Calculated properties

We ran r²SCAN on Ti10GaSb5 (space group I422) and found that its mean Bader basin volume (Ti) is 12.8 Å³, its mean Bader basin volume (Ga) is 20.3 Å³ and its mean Bader basin volume (Sb) is 28.2 Å³.
When Ba$_{5}$Ge$_{3}$F (space group I4/mcm) is calculated with r²SCAN, the mean Bader basin volume (Ba) is 30.8 Å³, the mean Bader basin volume (Ge) is 43.8 Å³ and the mean Bader basin volume (F) is 16.2 Å³.
When a (100)-oriented HfTiC$_{2}$ surface (space group Pmmn) (t$_{film}$ = 9.5 Å) is calculated with HISS+SOC, the work function is 3.53 eV.
We ran DD-RSH-CAM on a V$_{\mathrm{O}}$ center in Ca$_{2}$TiO$_{4}$ (space group Pnma) (crystallographic site 4c, frac. coords. [0.05, 0.25, 0.72]) (remark: further charges may be stable) and found that its transition level above valence band (+2/+1) is 3.95 eV, its transition level below conduction band (+2/+1) is 3.70 eV, its transition level above valence band (+1/0) is 4.98 eV and its transition level below conduction band (+1/0) is 2.67 eV.
We ran r2SCAN with HSE06 band edges on C on Si's site in Al4SiC4 (space group P63mc) (in the growth that favours it most) and found that its formation energy with Fermi level at valence band top (charge +1) is 3.94 eV, its formation energy with Fermi level at valence band top (charge 0) is 4.36 eV and its formation energy with Fermi level at valence band top (charge -1) is 6.44 eV.
When Lu$_{4}$Zr$_{3}$O$_{12}$ (space group P$\bar{1}$) is calculated with r²SCAN, the density is 7.95 g/cm³, the energy above competing phases is -20 meV/atom and the cohesive energy is 7.39 eV/atom.
When Au$_{2}$InZn$_{3}$ (space group P$\bar{4}$m2) (fixed Au$_{2}$InAl$_{3}$ cell) is calculated with LDA, the density of states within about 0.2 eV of the Fermi level is 0.327 states/eV per atom.
We ran HSE12s+SOC on LaPt (space group P6$_{3}$/mmc) and found that its theoretical band gap is 0.00 eV. Measurements on LaPt (Cmcm) find a band gap of 0 eV (a metal, no gap).
When Zn$_{2}$GaTaN$_{4}$ (space group Pmn2$_{1}$) is calculated with r²SCAN, the largest shear thickness coupling k2 is 2.4 %, the largest clamped film e31f is 0.62 C/m² and the largest harvesting figure is 3.4 GPa.
When C16H12N2S2 (space group P21/m) is calculated with r2SCAN+rVV10, the bulk modulus is 15 GPa.
When ZnB3O4(OH)3(100) (space group P2_1/c, monoclinic) (O-terminated, with BH beneath, from the bulk band edges) is calculated with HSE06, the surface ionization energy is 8.90 eV.
When Ag2Al2SeS3 (space group C2) is calculated with r²SCAN, the vibrational free energy (50 K) is 39 meV/atom, the vibrational free energy (100 K) is 34 meV/atom, the vibrational free energy (200 K) is 14 meV/atom, the vibrational free energy (298 K) is -15 meV/atom, the vibrational free energy (600 K) is -146 meV/atom and the vibrational free energy (1000 K) is -378 meV/atom.
We ran r²SCAN on LiGaSe$_{2}$ (space group I$\bar{4}$2d) and found that its theoretical band gap is 2.67 eV. As measured, it has a band gap of 3.4 eV (powder, optical band gap).
We ran r2SCAN+rVV10 on RuZnSb$_{6}$ (space group C2/m) and found that its field gradient Vzz (Ru) is 2.28 ×10²¹ V/m², its field gradient's asymmetry (Ru) is 0.39, its quadrupole coupling size (Ru) is 25.3 MHz, its highest NQR line (Ru) is 7.38 MHz, its field gradient Vzz (Zn) is 0.93 ×10²¹ V/m² and its field gradient's asymmetry (Zn) is 0.47.
When trirutile V$_{2}$WO$_{6}$ is calculated with r2SCAN+U with independent particles and r2SCAN+U's gap, at long wavelengths, the long-wave birefringence by independent particles is 0.092 and the long-wave refractive index by independent particles is 2.79.
When a V$_{\mathrm{S}}$ center in Mo$_{2}$SeS$_{3}$ (space group P$\bar{6}$m2) (Wyckoff site 2g, x = 0, y = 0, z = 0.31, growth conditions minimizing the defect's E$_{form}$) is calculated with r2SCAN+rVV10 with HSE06 band edges, the formation energy with Fermi level at valence band top (charge 0) is 1.78 eV, the formation energy with Fermi level at valence band top (charge -1) is 2.66 eV and the formation energy with Fermi level at valence band top (charge -2) is 3.55 eV.
We ran r2SCAN + spin-orbit coupling on Li$_{5}$FeBr$_{8}$ (space group Cmmm) and found that its magnetic anisotropy constant is 0.075 MJ/m³ and its magnetic anisotropy energy is 0.15 meV per magnetic atom.
When Cu$_{6}$Au$_{2}$Ge (space group P2/m) is calculated with HSE06, the theoretical band gap is 0.00 eV.
When a Rh$_{\mathrm{Zn}}$ (q = 0) center (site 2 of 2) in Rh$_{4}$CuZn$_{3}$ (space group I4/mmm) (32-site supercell, all Δμ = 0 relative to the elemental phases) is calculated with MACE-MPA-0 (machine-learned potential), the formation energy is 1.38 eV.
We ran r²SCAN on a HfB$_{2}$ contact on AlGaN$_{2}$(000$\bar{1}$) and found that its interface energy is 0.11 J/m².
When C14H18CuN4O14 (space group P-1) is calculated with HSE06, the theoretical least direct gap is 4.38 eV.
When an Ag$_{\mathrm{Ta}}$ center in TaAs (space group I4$_{1}$md) (sublattice concentration 1/18) is calculated with PET-OMat-S (machine-learned potential), the substitution energy is 2.69 eV.
We ran r²SCAN on PdPt$_{6}$Cu (space group Fm$\bar{3}$m) and found that its states at Fermi level with spin-orbit coupling is 1.16 per eV per atom.
When CoAl$_{3}$O$_{6}$ (space group R3) is calculated with r2SCAN+U, the energy above hull is 23 meV/atom and the density is 4.60 g/cm³.